| crystal | symmetry | system | theory | remark | result | observed |
|---|---|---|---|---|---|---|
| Hg0.125Cd0.125Mg0.75Te/Hg0.3125Mg0.6875Se0.3125Te0.6875 on Zn0.1875Cd0.8125Te(001) | - | - | HSE06+SOC | - | conduction band step from Hg0.125Cd0.125Mg0.75Te to Hg0.3125Mg0.6875Se0.3125Te0.6875 -0.584 eV; valence band step from Hg0.3125Mg0.6875Se0.3125Te0.6875 to Hg0.125Cd0.125Mg0.75Te -0.0988 eV; theoretical bandgap of Hg0.125Cd0.125Mg0.75Te 2.23 eV; theoretical bandgap of Hg0.3125Mg0.6875Se0.3125Te0.6875 1.55 eV | - |
| cubic Rb2S(110)/orthorhombic LaCrO3(001) junction | - | - | r²SCAN+rVV10 | - | work of separation (WoS) 0.73 J/m^2; smallest cross-interface atomic separation 2.70 Å; interfacial dipole shift -1.95 eV | - |
| rock-salt TaN | - | dilute vanadium at the tantalum position | r2SCAN meta-GGA | - | solution energy E_sol at solute saturation -0.85 eV; misfit volume ΔV -3.7 Å³ per solute atom; μ_solute 1.7 Bohr magnetons | - |
| CuP2 | P2_1/c, #14 | non-spin-polarized | r2SCAN meta-GGA | - | cell volume per atom 16 Å³/atom | CuP2 (P21/c): volume 16.14 Å³/atom (diffraction) |
| Cs2Rb3AgO2Te | Pmm2 | - | DFT (PBEsol) | doubtful | reciprocal of the direction-averaged inverse hole effective mass 1.764 m₀ | - |
| NbFeTe2 | Pmna, #53 | - | r²SCAN+SOC | - | magnetic anisotropy energy (MAE) 0.14 meV per magnetic atom; κ (magnetic hardness) 2.14; theoretical maximum energy product 13 kJ/m³; spin magnetization 0.26 T | - |
| CaCsBr3 | I4/mcm, #140 | - | r²SCAN+rVV10 | - | Ca–Br nearest-neighbor distance 2.84 Å; Cs–Br nearest-neighbor distance 3.70 Å | - |
| Rb2YScTe4 | P2/m | Mn on Sc's site | r²SCAN+rVV10 with HSE06 band edges | - | photoluminescence linewidth at 300 K for recombination of a conduction-band electron with the defect in charge state 0 0.31 eV | - |